Computed values

Crystal  Space group  System  Method  Remark  Result  expt.
SmCsSiS₄  P2₁2₁2₁  S vacancy, site 4a: 0.11 0.25 0.85  r2SCAN+rVV10 with HSE06 band edges  -  zero-phonon line (ZPL) for electron capture at q = +1 2.31 eV; d_FC (electron capture, initial charge state +1) 1.00 eV; mean phonon energy ħω for electron capture at q = +1 34 meV; lower-bound estimate of the Huang–Rhys parameter S for electron trapping in charge state +1 29.6; classical nonradiative multiphonon (NMP) barrier for electron capture in charge state +1 0.43 eV; vertical emission energy for radiative electron capture by the +1 state 1.31 eV  -
Rb₂ThF₆ (rubidium thorium fluoride)  P-62m  native F interstitial, in the growth environment that most promotes this defect  r2SCAN with HSE06 band edges  -  defect formation energy E^f for a mid-gap Fermi level -0.49 eV  -
LaPt2Ga5  Immm  -  r2SCAN  -  La 5d PDOS at E_F (states/eV/La atom) 0.37; La 4f PDOS at E_F (states/eV/La atom) 0.13; Pt 5d PDOS at E_F (states/eV/Pt atom) 0.17; Ga 4s PDOS at E_F (states/eV/Ga atom) 0.041; Ga 4p PDOS at E_F (states/eV/Ga atom) 0.20  -
LiHfO₅As  Pnma  -  r2SCANh  -  calculated band gap 5.63 eV  -
YNiRh₂B (yttrium nickel rhodium boride)  P4/mmm  -  r2SCAN  -  imaginary dielectric function ε_2 (interband only) at 0.5 eV 7.6; imaginary dielectric function ε_2 (interband only) at 0.75 eV 18; imaginary dielectric function ε_2 (interband only) at 1 eV 22; imaginary dielectric function ε_2 (interband only) at 1.25 eV 31; imaginary dielectric function ε_2 (interband only) at 1.5 eV 32; imaginary dielectric function ε_2 (interband only) at 2 eV 35  -
YMoN3  Ama2  -  SCAN+rVV10  -  mean atomic volume 14.5 A^3/atom  -
LaRuCoAs₂ (lanthanum ruthenium cobalt arsenide)  I-4m2  -  HSE12+SOC  -  mean atomic volume 17.9 A^3/atom  -
C₁₆H₁₃ClO₂  P1  -  r2SCAN+rVV10  -  mean atoms-in-molecules (AIM) charge on C 0.07 e; mean atoms-in-molecules (AIM) charge on H 0.11 e; mean atoms-in-molecules (AIM) charge on O -1.19 e; mean atoms-in-molecules (AIM) charge on Cl -0.25 e  -
hcp Ho  -  -  r2SCAN  -  ε_1 at 633 nm 1.4; imaginary part of the dielectric function at 633 nm 19  -
film of Pt(100) on Co₃O₄(100)  -  -  r2SCAN+rVV10  this method failed a lab check: work of separation  ideal work of separation 2.57 J m⁻²  -
2H-AgNiO2  P63/mmc  -  r2SCAN+U  -  ε_1 at 633 nm 2.4; imaginary part of the dielectric function at 633 nm 5.5  -
SrOsF₆ (strontium osmium fluoride)  P-1  -  r2SCAN  -  magnetic moment per atom 0.00 μB per atom  -
C₁₅H₁₈O₃S₂  Cc  -  r2SCAN+rVV10  -  mean atoms-in-molecules (AIM) charge on C -0.01 e; mean atoms-in-molecules (AIM) charge on H 0.06 e; mean atoms-in-molecules (AIM) charge on O -1.31 e; mean atoms-in-molecules (AIM) charge on S 1.46 e  -
Ga₃InP₃As  P3m1  -  HISS  -  calculated smallest valence-to-conduction band gap at the same k-point 1.827 eV  -
Y₂Pt₄AuSi₃ (yttrium platinum gold silicide)  P-4m2  -  r2SCAN  -  mean atomic volume 17.9 A^3/atom  -
Pr3WO6Cl3  P63/m  -  r2SCAN  4f levels left out  calculated band gap 3.47 eV  optical gap 3.34 eV (powder, diffuse reflectance)